C12H14N2OS (P-1)
functional: DFT (r2SCAN)
r2SCAN gap without the coupling: 3.32 eV

Pd2Pt3Co2 (C2/m), FM spin arrangement
functional: WC
density of states within about 0.4 eV of the Fermi level: 1.152 states/eV per atom
spin polarisation near the Fermi level: -39.27 %
largest spin moment on one atom: 2.016 μB

Ba2VO4 (I4/mmm), +3% biaxial strain in the (100) plane, other dimensions held
functional: DFT (r2SCAN)
magnetic moment: 0.14 μB per atom

CaEuO4B (Pnma)
functional: DFT (r2SCAN)
magnetisation: 0.75 T

Au3LaB (Pm-3m)
functional: DFT-PBEsol
lowest optical phonon at the zone centre (negative if imaginary): -116.7 cm⁻¹

Ca5SrBa5 (P-6m2)
functional: DFT (r2SCAN)
volume: 57.9 Å³ per atom

Ga2SiSe (I-42d)
functional: HSE06 with spin-orbit coupling where it matters, averaged at 300 K, over all directions
mean hole mass in HSE06: 0.61 mₑ

Ru3K2O8 (C2/m)
functional: DFT (r2SCAN)
Curie Weiss temperature: -878 K

Be2LiNa3F8 (P21/c)
functional: r²SCAN shifted to the HSE06 gap
onset of direct absorption at 1 per μm: 9.84 eV
computed onset above band gap: 0.27 eV
onset of direct absorption at 10 per μm: 10.28 eV
direct absorption at 589 nm: 0.00 per μm
efficiency of an ideal solar cell 0.5 μm thick by direct absorption: 0.0 %

Co2Fe3 (C2/m), +2.4% biaxial strain in the (001) plane
functional: MEAM (force field)
volume: 11.9 Å³ per atom

SiGe (P-6m2), shear strain of +2.4% between the [0001] and [11-20] directions
functional: DFT (LDA)
remark: without LO-TO splitting
highest zone-center phonon: 464 cm⁻¹
measured: Si0.5Ge0.5 (diamond-type random alloy, Fd-3m): highest zone-centre phonon 490 cm⁻¹ (film, 300 K, Raman scattering)

Na3BS3 (C2/c), (001) surface, ending in half a plane of Na over BS3
functional: DFT (r2SCAN)
filled surface states above valence top: 0.15 eV
tensile surface stress averaged over directions: -0.3 N/m

trigonal Si3N4 (10-10) on a cubic Si (110) substrate
functional: r²SCAN+rVV10
work of separation: 3.09 J/m²
shortest distance across: 1.70 Å
interface dipole: -1.25 eV

C49 HfSi2, (010) in-plane biaxial strain of +1.5%
functional: r²SCAN+rVV10+SOC
volume: 16.3 Å³ per atom
measured: unstrained HfSi2 (Cmcm): volume 16.23 Å³/atom (diffraction)

DyCl3 (Cmcm), at 600 K
functional: r²SCAN+rVV10
lattice thermal conductivity (a): 2.5 W/(m K)

Er2O2Se (P-3m1)
functional: DFT (r2SCAN)
bulk over shear modulus: 1.74
longitudinal sound speed: 5.02 km/s
transverse sound speed: 2.86 km/s
mean sound speed: 3.18 km/s
Debye temperature: 371 K
minimum lattice thermal conductivity: 0.92 W/(m K)

Ni8GaGe2 (C2/m)
functional: DFT (r2SCAN)
volume: 11.3 Å³ per atom

PtMg3Ca (P21/m)
functional: DFT (r2SCAN)
states at the Fermi level: 0.44 per eV per atom

PtSr2Ba (Cmcm)
functional: r²SCAN+rVV10
reflectance (450 nm): 37 %
reflectance (550 nm): 54 %
reflectance (633 nm): 55 %
reflectance (650 nm): 55 %

Ba4Si2Te5Se3 (P1)
functional: r²SCAN+rVV10 and r²SCAN
strongest Raman line: 177 cm-1
strongest Raman line percent of area: 25
strongest Raman line efficiency: 1200 ×10⁻⁹ per cm per sr
total Raman efficiency: 4900 ×10⁻⁹ per cm per sr
mean electronic permittivity: 5.97

WNb2Ta3 (Imma)
functional: DFT (r2SCAN)
bulk modulus: 208 GPa

Hf3N (R-3c)
functional: DFT (r2SCAN)
width of the hyperbolic range of photon energy: 0.00 eV
chroma C*: 1
lightness L*: 75
redness a*: -1
yellowness b*: 1
least plasma energy over polarisations: 2.55 eV

ZnAsP (P3m1), keeping the ZnSbP lattice
functional: DFT (LDA)
density of states within about 0.2 eV of the Fermi level: 0.352 states/eV per atom
mean Fermi velocity: 7.840 10⁵ m/s

Cd2KCsCl4Br2 (I4/mmm)
functional: DFT-PBEsol
electron effective mass: 0.21 electron masses

CsYP2O7 (P21/c), (001) surface, ending in O over O and Cs, from the bulk band edges
functional: DFT (r2SCAN)
surface electron affinity: 1.43 eV

Pb3S2Se (C2/c), (010) surface, 6.3 Å film
functional: DFT-PBEsol
work function: 4.34 eV

ZnHfS3O12 (R3c)
functional: r²SCAN + spin-orbit coupling
valence spin splitting: 4 meV
conduction spin splitting: 0.00 meV

SnAgTh (P63/mmc), tin-119 Mössbauer spectra
functional: DFT (r2SCAN)
isomer shift against CaSnO3 or SnO2 (Sn): 1.71 mm/s
quadrupole splitting (Sn): 0.31 mm/s
field gradient Vzz (Sn): -3.71 ×10²¹ V/m²
field gradient's asymmetry (Sn): 0.00

MgSrBaSe3 (Pnma), evaluated at temperature T = 600 K
functional: r²SCAN+rVV10
lattice thermal conductivity (a): 0.87 W/(m K)
lattice thermal conductivity (b): 1.1 W/(m K)
lattice thermal conductivity (c): 0.71 W/(m K)

Ba8Sb3AsI4 (R-3m), antimony-121 Mössbauer spectra
functional: r²SCAN+rVV10
isomer shift against InSb (Sb): 1.17 mm/s
quadrupole coupling (Sb): -2.07 mm/s
field gradient Vzz (Sb): 4.72 ×10²¹ V/m²
field gradient's asymmetry (Sb): 0.34

Be3Li4O5 (C2)
functional: hybrid DFT (HSE06)
computed least direct gap: 7.69 eV

BiNi2ZrSc4 (I4/mcm)
functional: DFT (r2SCAN)
nearest neighbours (Ni–Ni): 2.67 Å
nearest neighbours (Sc–Ni): 2.71 Å
nearest neighbours (Zr–Ni): 2.71 Å
nearest neighbours (Sc–Bi): 3.07 Å